DFT results

formula	symmetry	system	theory	volume [Å³/atom]	measured
CaBeSbH	P3m1	-	AM05	16.8	-
manganese germanide (Mn3Ge2)	R-3m	-	r2SCAN	15.1	-
MnP-type PtGe	Pnma	-1.5% biaxial strain in the (100) plane	HSE12s+SOC	15.9	unstrained PtGe (Pnma): volume 16.14 Å³/atom (diffraction)
SrAgSi3	I4mm	-	r²SCAN+D3(BJ)	19.3	-
YMoxMn1−xB4 (x = 0.5)	Pbam	chemically disordered alloy	r2SCAN	10.2	-
Sr3AsP	Pmmn	-	HSE06	32.3	-
strontium lanthanum vanadium oxide (SrLaVO5)	P21/c	-	r2SCAN	15.7	-
HfO(NO3)2	R-3	-	r²SCAN+rVV10	13.7	-
Sr5In2Ga	Pbam	-	r2SCAN	36.7	-
C18H9Cl2F3N4O	P21	-	r²SCAN+rVV10	11.3	-
Sc2AuTl	P4/mmm	-	r²SCAN+SOC	21.0	-
Rb17Na6InAl8F48	Immm	-	r2SCAN	15.0	-
sodium gadolinium copper oxide (NaGdCu6O8)	Pm-3	-	r2SCAN	10.7	-
VIr3	Pm-3m	-	r2SCAN	13.8	volume 13.85 Å³/atom (diffraction)
C18H24N4O8S2	P-1	-	r²SCAN+rVV10	9.3	-
Suzuki-type Li6MgBr8	Fm-3m	-	r2SCAN	22.1	-
strontium magnesium nitride (SrMg2N2)	P-3m1	-	r²SCAN+rVV10	14.2	-
titanium vanadium germanide (Ti4VGe3)	I4/mcm	-	r2SCAN	15.4	-
IrCu intermetallic	R-3m	-	MACE-MPA-0 (machine-learned potential)	13.4	-
polonium(IV) oxide	Fm-3m	-	r2SCAN	13.5	volume 14.93 Å³/atom (diffraction)
Zn3Mg2S4Se	I-4m2	-	SevenNet-l3i5+D3(BJ) (machine-learned potential)	21.2	-
La6Ir2TeSe3	C2/m	-	r²SCAN+rVV10	29.0	-
Cu2HfS3	P21/m	-	r2SCAN	19.0	-
LaAu4Sn3 intermetallic	P4/mmm	-	PET-OMat-S (machine-learned potential)	24.5	-
Bi3As5Te6	Pm	under biaxial strain of -2% in the (001) plane	r2SCAN	30.2	-
Sc5Co2In4 intermetallic	Pbam	-	PBEsol	19.0	-
Y2AgIn3	Pmm2	-	r2SCAN	24.4	-
Ca2SnGeTe4	Cmmm	-	r²SCAN+rVV10	30.6	-
Ga3AlAs4	P-4m2	-	PBEsol	22.7	-
Hf3Rh2Pd intermetallic	P4/mmm	-	r2SCAN	17.5	-
KLiTlTaSe4	I222	-	TM	26.7	-
sodium barium silicide (Na2BaSi4)	Ima2	-	r2SCAN	26.3	volume 26.21 Å³/atom (296 K, diffraction)